First-principles data

cubic Mg2Sb (Fm-3m, #225) by PW91 -> near-Fermi-level density of states (DOS, window half-width ≈ 0.2 eV) 0.666 states/eV per atom, average band velocity magnitude at EF 7.644 10⁵ m/s
trigonal ZrWC (P3m1, #156) by DFT-PBEsol -> near-Fermi-level density of states (DOS, window half-width ≈ 0.2 eV) 0.576 states/eV per atom, average band velocity magnitude at EF 2.129 10⁵ m/s, polycrystalline shear modulus in the Voigt-Reuss-Hill approximation 67.83 GPa, Young's modulus (Voigt–Reuss–Hill average) 185.3 GPa, elastic stiffness constant C11 397.2 GPa, elastic stiffness constant C12 157.3 GPa
NaBiH6 (R-3), -0.75% biaxial strain in the (0001) plane by DFT-PBEsol (remark: doubtful) -> near-Fermi-level density of states (DOS, window half-width ≈ 0.2 eV) 0.076 states/eV per atom
Li3Ga2 (R-3m) by WC -> near-Fermi-level density of states (DOS, window half-width ≈ 0.2 eV) 0.185 states/eV per atom
β-La, -1% biaxial strain in the (001) plane by DFT-r2SCAN -> near-Fermi-level density of states (DOS, window half-width ≈ 0.2 eV) 1.802 states/eV per atom, average band velocity magnitude at EF 4.382 10⁵ m/s, Drude plasma energy ħω_p averaged over directions 5.583 eV, intraband plasma energy for polarisation parallel to the basal plane 5.571 eV, ωp ∥ c 5.609 eV, directionally averaged resistivity–mean free path product 7.791 10⁻¹⁶ Ω m²
rhombohedral TaNbC2 (R-3m, #166) by rev-vdW-DF2 -> near-Fermi-level density of states (DOS, window half-width ≈ 0.2 eV) 0.334 states/eV per atom, average band velocity magnitude at EF 7.670 10⁵ m/s
TaSe2, nanosheet, two layers, turned 180°, Se over a hollow by PBE+D3(BJ) -> near-Fermi-level density of states (DOS, window half-width ≈ 0.2 eV) 0.781 states/eV per atom, interlayer binding energy of the bilayer 0.576 J/m²
hexagonal Ta2VN3 (P-6m2, #187) by RPBE (remark: doubtful) -> near-Fermi-level density of states (DOS, window half-width ≈ 0.2 eV) 0.070 states/eV per atom
tetragonal ZrWAl6 (P4/mmm, #123) by DFT-r2SCAN -> near-Fermi-level density of states (DOS, window half-width ≈ 0.2 eV) 0.292 states/eV per atom, polycrystalline shear modulus in the Voigt-Reuss-Hill approximation 100.9 GPa, Young's modulus (Voigt–Reuss–Hill average) 240.9 GPa, elastic stiffness constant C11 227.2 GPa, elastic stiffness constant C12 117.3 GPa, elastic stiffness constant C13 55.17 GPa
TiNi2Zr (Fm-3m) by RPBE -> near-Fermi-level density of states (DOS, window half-width ≈ 0.2 eV) 1.356 states/eV per atom, average band velocity magnitude at EF 3.048 10⁵ m/s
cubic VZn3 (Pm-3m, #221) by DFT (LDA) -> near-Fermi-level density of states (DOS, window half-width ≈ 0.2 eV) 0.453 states/eV per atom, average band velocity magnitude at EF 3.840 10⁵ m/s
cubic LaH2, +1% biaxial strain in the (001) plane by DFT-PBEsol -> near-Fermi-level density of states (DOS, window half-width ≈ 0.2 eV) 0.321 states/eV per atom, average band velocity magnitude at EF 5.035 10⁵ m/s, Drude plasma energy ħω_p averaged over directions 3.910 eV, intraband plasma energy for polarisation parallel to the basal plane 3.867 eV, ωp ∥ c 3.994 eV, directionally averaged resistivity–mean free path product 16.90 10⁻¹⁶ Ω m²; vs lab value: LaH2 (Fm-3m): plasma energy = 3.88 eV (film, ellipsometry)
tetragonal In2NAs (P-4m2, #115) by WC (remark: doubtful) -> near-Fermi-level density of states (DOS, window half-width ≈ 0.2 eV) 0.138 states/eV per atom
tetragonal Pt2Si (I4/mmm, #139), at 2.5 GPa by DFT (LDA) -> near-Fermi-level density of states (DOS, window half-width ≈ 0.2 eV) 0.246 states/eV per atom, average band velocity magnitude at EF 10.58 10⁵ m/s
kotulskite (PdTe), -0.75% biaxial strain in the (0001) plane by RPBE -> near-Fermi-level density of states (DOS, window half-width ≈ 0.2 eV) 0.486 states/eV per atom, average band velocity magnitude at EF 6.002 10⁵ m/s
HfZr3N4 (P-6m2) by DFT (LDA) -> near-Fermi-level density of states (DOS, window half-width ≈ 0.2 eV) 0.281 states/eV per atom
trigonal BaCd2Sb2 (P-3m1, #164) by DFT (LDA) (remark: doubtful) -> near-Fermi-level density of states (DOS, window half-width ≈ 0.2 eV) 0.038 states/eV per atom
hexagonal Nb3MoN4 (P-6m2, #187) by DFT-PBE -> near-Fermi-level density of states (DOS, window half-width ≈ 0.2 eV) 0.276 states/eV per atom
α-NiS (P63/mmc, #194), at 10 GPa by DFT-PBEsol -> near-Fermi-level density of states (DOS, window half-width ≈ 0.2 eV) 0.574 states/eV per atom, average band velocity magnitude at EF 3.770 10⁵ m/s, Drude plasma energy ħω_p averaged over directions 4.734 eV, intraband plasma energy for polarisation parallel to the basal plane 4.096 eV, ωp ∥ c 5.801 eV, directionally averaged resistivity–mean free path product 10.52 10⁻¹⁶ Ω m²
trigonal Nb4Al2CN (P-3m1, #164) by DFT-PBE -> near-Fermi-level density of states (DOS, window half-width ≈ 0.2 eV) 0.412 states/eV per atom
tetragonal Ti2AgAl (I4/mmm, #139) by DFT-PBE -> near-Fermi-level density of states (DOS, window half-width ≈ 0.2 eV) 1.028 states/eV per atom, average band velocity magnitude at EF 3.320 10⁵ m/s, spin polarization near EF -9.13 %, max. atomic spin moment ms 0.363 Bohr magnetons
hcp Li (P63/mmc, #194), +1.5% uniaxial strain along [0001] by DFT-PBEsol -> near-Fermi-level density of states (DOS, window half-width ≈ 0.2 eV) 0.491 states/eV per atom, average band velocity magnitude at EF 7.733 10⁵ m/s, Drude plasma energy ħω_p averaged over directions 6.516 eV, intraband plasma energy for polarisation parallel to the basal plane 6.560 eV, ωp ∥ c 6.427 eV, directionally averaged resistivity–mean free path product 9.621 10⁻¹⁶ Ω m²; vs lab value: unstrained Li (Im-3m): plasma energy = 6.4 eV (Drude fit to optical data), plasma energy = 6.4 eV (by fitting optical data)
RuAgCu2 (I-4m2) by AM05 -> near-Fermi-level density of states (DOS, window half-width ≈ 0.2 eV) 1.181 states/eV per atom, average band velocity magnitude at EF 1.645 10⁵ m/s, spin polarization near EF -14.84 %, max. atomic spin moment ms 0.263 Bohr magnetons
tetragonal TaPt2Al (P4/mmm, #123) by DFT-r2SCAN -> near-Fermi-level density of states (DOS, window half-width ≈ 0.2 eV) 0.602 states/eV per atom, average band velocity magnitude at EF 4.927 10⁵ m/s, polycrystalline shear modulus in the Voigt-Reuss-Hill approximation 62.23 GPa, Young's modulus (Voigt–Reuss–Hill average) 171.4 GPa, elastic stiffness constant C11 264.0 GPa, elastic stiffness constant C12 206.9 GPa